DFT results

Crystal & Space group & Case & Method & Calculated bandgap energy [eV] & measured \\
\hline
Co$_{2}$MnGa & Pm$\bar{3}$m, #221 & - & r2SCAN & 0.00 & Co2MnGa (L2_1 full Heusler, Fm-3m): band gap 0 eV (metallic, no gap) \\
MgCdZn2Te4 & Cm & - & DD-RSH-CAM & 2.46 & - \\
MgSb$_{2}$O$_{6}$ & P$\bar{3}$1m, #162 & - & HSE06 & 4.23 & MgSb2O6 (P42/mnm): optical gap 4.3 eV (powder, optical) \\
CoZnIn$_{2}$ & P4$_{2}$/mnm, #136 & - & HSE06 & 0.08 & - \\
V$_{3}$CrMo & Cmcm, #63 & - & HSE06 & 0.00 & - \\
Bi$_{3}$O$_{4}$Cl & C2/c, #15 & - & rVV10 & 0.73 & band gap 3.16 eV (powder, optical absorption edge) \\
La3YNi2 & C2/m & - & r2SCAN & 0.00 & - \\
AuCrF$_{7}$ & P$\bar{1}$, #2 & - & r2SCAN+U+rVV10 & 1.18 & - \\
CeRhAs & Pnma, #62 & - & HSE06+D3 & 0.00 & - \\
C$_{13}$H$_{15}$NO$_{4}$S & P2$_{1}$, #4 & - & HSE06 & 4.44 & - \\
ZrTa & P4/nmm, #129 & - & HSE06 & 0.00 & - \\
Ba$_{4}$Nb$_{2}$O$_{9}$ & P$\bar{3}$m1, #164 & - & HSE06 & 4.49 & - \\
VNi & P2/m, #10 & with the lattice vectors of VRh & vdW-DF3-opt1 & 0.00 & - \\
Y8ZnTe4S3 & R-3m & - & HSE06 & 0.00 & - \\
Hf$_{4}$C$_{3}$N & P4/mmm, #123 & - & HSE12 & 0.00 & - \\
Zr3GaC & Pm-3m & - & HSE06 & 0.00 & - \\
C5H8BrIN2OTe & P-1 & - & r2SCAN+D3(BJ) & 2.19 & - \\
NbTi2SiC4 & P3m1 & - & N12 & 0.00 & - \\
Rb$_{4}$HI$_{3}$ & Pm$\bar{3}$m, #221 & - & DD-PBE0 & 5.01 & - \\
ordered Hf$_{0.75}$Ti$_{0.25}$In & Pmna, #53 & - & r2SCAN & 0.00 & - \\
orthorhombic BiFeO$_{3}$ & - & - & r2SCAN+U & 2.21 & - \\
HfTi2C & Cmmm & (100) surface, 11.4 Å film & mBEEF & 0.00 & - \\
BaHgO$_{2}$ & R$\bar{3}$m, #166 & - & HSE06 & 4.03 & - \\
BaTiO$_{3}$ & Amm2, #38 & - & MS2 & 2.62 & BaTiO3 (P4mm): band gap 3.25 eV \\